Simulation summary

CuMnO3F in C2/m; r2SCAN+U+rVV10; ΔHf: -1.38 eV per atom
KMn(CN)3 in P2_1/c; r2SCAN; ΔHf: -0.20 eV per atom
FrLi3S2 in C2/m; r2SCAN; ΔHf: -1.40 eV per atom
Cu2HgI5 in P1; r2SCAN+rVV10; ΔHf: -0.18 eV per atom
Ta3RuN4 in P-6m2; SCAN (remark: doubtful: it includes the strain energy of another functional's geometry); ΔHf: -0.70 eV per atom
ScCo4Ge6 in R-3m; r2SCAN; ΔHf: 0.16 eV per atom
Ni2CuAl in I4/mmm; r2SCAN; ΔHf: -0.38 eV per atom; vs expt.: Ni2CuAl (alloy, Pm-3m): formation enthalpy -155.6 kJ/mol, or -0.4032 eV/atom (high-temperature direct reaction calorimetry)
Hg3TeSe2 in Cc; r2SCAN+rVV10; ΔHf: -0.20 eV per atom
NbFe2 in Fd-3m; WC (remark: doubtful: it includes the strain energy of another functional's geometry); ΔHf: -0.13 eV per atom; vs expt.: NbFe2 (C14 Laves (MgZn2 type), P63/mmc): formation enthalpy -40.8 kJ/mol (drop solution calorimetry)
MgSnO3 in Pnma; r2SCAN; ΔHf: -2.24 eV per atom
RhAu3Sn6 in P21/c; r2SCAN; ΔHf: -0.15 eV per atom
Zr3FeAu in Fmmm; r2SCAN; ΔHf: -0.18 eV per atom
manganese tetraboride (MnB4) in Pnnm; r2SCAN; ΔHf: -0.24 eV per atom
CaMgInZn3 in I4/mmm; PET-OMAD-S (machine-learned potential); ΔHf: -0.11 eV per atom
Sm2Fe2O3Se2 in I4/mmm; r2SCAN; ΔHf: -2.23 eV per atom
K4(S2)(CO3) in P-6m2; r2SCAN; ΔHf: -1.56 eV per atom